DFT results

Formula & Symmetry & Case & Theory & Remark & Result & lab value \\
\hline
Rh$_2$GdSi$_2$ & I4/mmm & - & PBE0 & - & heat of formation -1.32 eV atom⁻¹ & - \\
FrCmS$_2$ & R-3m & - & r²SCAN+rVV10 & - & electron DOS mass m$_{de}$ 0.89 m_e; 300 K effective density of conduction-band states N$_C$ 2.1e+19 cm⁻³; separation between the lowest conduction band and the next one of the same spin 0.34 eV; effective mass of holes 1.4 m_e; m$_h$* (DOS) 2.8 m_e; effective density of states for holes at room temperature 1.2e+20 cm⁻³ & - \\
RuCoY & Imma & - & DFT-r2SCAN & - & principal EFG component V$_{zz}$ at the Y site -2.95 ×10²¹ V/m²; EFG asymmetry parameter η at the Y site 0.59; principal EFG component V$_{zz}$ at the Co site 1.47 ×10²¹ V/m²; EFG asymmetry parameter η at the Co site 0.68; size of the Co NMR quadrupolar coupling C$_Q$ 14.9 MHz; highest-frequency Co NQR line 3.04 MHz & - \\
InHOSe & P2$_1$/m & - & DFT-r2SCAN & - & average high-frequency dielectric constant 5.023; n$_∞$ (orientational average) 2.241 & - \\
Na2AgSb & Cmcm & electrons & r²SCAN + SOC & The undoped crystal's own electrons and holes change the coefficient by 10 μV/K or more up to 10¹⁸ per cm³ at 900 K, and the second set's often at heavier doping and lower temperature too. Those values hang on the gap, and on giving electrons and holes the same relaxation time. r2SCAN usually makes a gap too narrow. HSE06 gives these bands a gap of 0.99 eV & maximum PF/τ at room temperature 8.1 ×10¹⁰ W/(m K² s); maximum PF/τ at 600 K 26 ×10¹⁰ W/(m K² s); maximum PF/τ at 900 K 49 ×10¹⁰ W/(m K² s) & - \\
InCuGeS$_4$ & I-4 & in the CuInSiS$_4$ lattice & DFT-PBEsol & - & frequency of the lowest Γ-point optical mode (negative values denote imaginary frequencies) 84.58 1/cm & - \\
BiYSe$_3$ & P2$_1$/m & calculated at 300 K & r²SCAN+rVV10 & - & median heat-carrier speed in the most thermally conductive direction 1.2 km s⁻¹; median phonon scattering time for heat-carrying modes in the direction of best heat conduction 12 ps & - \\
Sn$_2$In$_5$ZnO$_{12}$ & I2$_1$2$_1$2$_1$ & - & r²SCAN, from the optical spectrum & - & conduction-electron plasma energy 2.61 eV & - \\
Al$_5$AgSe$_8$ & C2 & - & r²SCAN + SOC & - & split-off energy Δ$_{so}$ 0.17 eV; valence-band spin-splitting energy 3 meV; k-linear spin-splitting coefficient of the valence band 0.08 eV Å; spin-orbit-induced spin splitting in the conduction band 0.00 meV; spin-splitting parameter α of the conduction band 0.09 eV Å & - \\
C$_6$H$_6$S$_6$ & P2$_1$/c & at p = 6 GPa & MACE-MPA-0+D3(BJ) (machine-learned potential) & - & average volume per atom 11.3 Å3/atom & C6H6S6 (P21/c) at ambient pressure: volume = 14.51 Å³/atom (293 K, diffraction) \\
Cr$_3$B$_4$ & Immm & - & vdW-DF-cx & - & heat of formation -0.49 eV atom⁻¹ & formation enthalpy = -281.2 kJ/mol (orthorhombic, 298 K) \\
Al$_x$Ga$_{1-x}$Sb (x = 0.875)/In$_x$Ga$_{1-x}$Sb (x = 0.1875), pseudomorphic on GaSb(001) & - & - & HSE06 + SOC & - & CBO (In$_{0.1875}$Ga$_{0.8125}$Sb − Al$_{0.875}$Ga$_{0.125}$Sb) -0.518 eV; VBO (Al$_{0.875}$Ga$_{0.125}$Sb − In$_{0.1875}$Ga$_{0.8125}$Sb) -0.451 eV; calculated band gap E$_g$ of Al$_{0.875}$Ga$_{0.125}$Sb 1.394 eV; calculated band gap E$_g$ of In$_{0.1875}$Ga$_{0.8125}$Sb 0.425 eV & - \\